DFT results

DFT-r2SCAN gives NaLi2Bi (Fm-3m) an occupation n_6s per Bi atom of 1.7, a Bi 6s-band center vs. VBM (occupied states) of -10.30 eV, an occupation n_6p per Bi atom of 4.8 and a Bi 6p-band center vs. VBM (occupied states) of -1.80 eV. G0W0 from r2SCAN (with r2SCAN's spin-orbit coupling added) gives Ba4SnS5 (R-3m) a calculated lowest direct G₀W₀ quasiparticle gap including SOC of 2.79 eV and a calculated G0W0+SOC direct–fundamental gap difference of 0.43 eV. DFT (LDA) predicts that Ti2GaN (R-3m) has a density of electronic states g(E) within roughly 0.2 eV on either side of the Fermi level of 0.405 states/eV per atom and a mean magnitude of the group velocity on the Fermi surface of 3.386 10⁵ m/s. DFT-r2SCAN gives Sr2AuGa3Ge4 (P-4m2) an unscreened Drude plasma frequency ħω_p of 5.24 eV, a lowest unscreened intraband plasma energy over electric-field directions of 1.71 eV, a ħω of the lowest plasmon of 13.40 eV, a total solar absorptance of an opaque surface of 39 %, a luminous transmittance T_lum for a 10 nm thin film of 20 % and a width of the hyperbolic region of 0.36 eV. DFT-r2SCAN gives FePd2Al3 (P-3m1) an atomic volume of 13.6 Å³/atom. DFT-r2SCAN gives Ti6AuZn (Fm-3m) an atomic volume of 16.6 Å³/atom. DFT-HSE06 predicts that AgSe2 (Pa-3) has a calculated energy band gap of 0.00 eV. r2SCAN+U+rVV10 predicts that CrO(AsO4) (P21/c) has an electric field gradient (EFG) Vzz at chromium nuclei of 7.43 ×10²¹ V/m², a ηQ(Cr) of 0.18, a Cr quadrupolar coupling constant CQ (absolute value) of 27.0 MHz, a highest ν_NQR(Cr) of 13.5 MHz, an electric field gradient (EFG) Vzz at arsenic nuclei of -4.19 ×10²¹ V/m² and a ηQ(As) of 0.54. DFT-PBEsol predicts that Au2Ag2SnSb (R3m) has a lowest zone-center optical phonon frequency (negative if imaginary) of 26.29 cm^-1, a phonon contribution to the basal-plane electrical resistivity at 300 K of 31.21 micro-ohm cm, a c-axis electron-phonon resistivity at 300 K of 28.18 micro-ohm cm, an electron-phonon coupling strength λ of 0.860 and a conduction-electron mean free path at 300 K of 4.764 nm. Measurements on ErVO4 (I41/amd) find a C33 of 313 GPa (Brillouin scattering), a C44 of 50.1 GPa (Brillouin scattering) and a C66 of 17.7 GPa (Brillouin scattering). BEEF-vdW predicts that ErVO4 (I41/amd) has an elastic modulus C33 of 296 GPa, an elastic modulus C44 of 45.5 GPa and an elastic modulus C66 of 22.0 GPa. r2SCAN with HSE06 band edges gives the point defect S_O in ZnPt3O6 (Cmmm) (site 8p at 0.21 0.37 0, in equilibrium with the phases into which the crystal would decompose) a defect formation energy of the 0 charge state for EF at the valence band edge of 3.69 eV. r2SCAN+rVV10 predicts that Rb2Cr2SnSe6 (C2/m) has a formation energy per atom of -0.97 eV atom⁻¹. r2SCAN with HSE06 band edges gives the point defect V_B in Al3BC3 (P63cm) (site 4b at 1/3 2/3 0.26) (remark: further charges may be stable) a (3+/2+) level relative to the valence band maximum of 0.49 eV, a (3+/2+) level's depth below the conduction band minimum of 2.08 eV, a (2+/1+) level relative to the valence band maximum of 0.72 eV, a (2+/1+) level's depth below the conduction band minimum of 1.86 eV, a (1+/0) level relative to the valence band maximum of 1.08 eV and a (1+/0) level's depth below the conduction band minimum of 1.50 eV. r2SCAN+SOC gives hole carriers in Ba2Bi2O2Se3 (C2/m) (remark: The undoped crystal's own electrons and holes change the coefficient by 10 μV/K or more up to 10¹⁸ per cm³ at 900 K, and the second set's often at heavier doping and lower temperature too. Those values hang on the gap, and on giving electrons and holes the same relaxation time. r2SCAN usually makes a gap too narrow. HSE06 gives these bands a gap of 1.42 eV) a 900 K Seebeck coefficient when doped to 1e+18 carriers per cubic centimeter of 648 μV K⁻¹, a 900 K Seebeck coefficient when doped to 1e+19 carriers per cubic centimeter of 468 μV K⁻¹, a 900 K Seebeck coefficient when doped to 1e+20 carriers per cubic centimeter of 275 μV K⁻¹ and a 900 K Seebeck coefficient when doped to 1e+21 carriers per cubic centimeter of 105 μV K⁻¹. DFT-HSE06 gives Fr2KBiH2F4 (I4/mmm) a lowest zone-center optical phonon frequency (negative if imaginary) of -43.67 cm^-1. DFT-r2SCAN predicts that the (001) facet of NpSi (Cmcm) (top layer Si, then 2 Np) has an isotropic part of the surface stress tensor (positive for tension) of 0.8 N/m.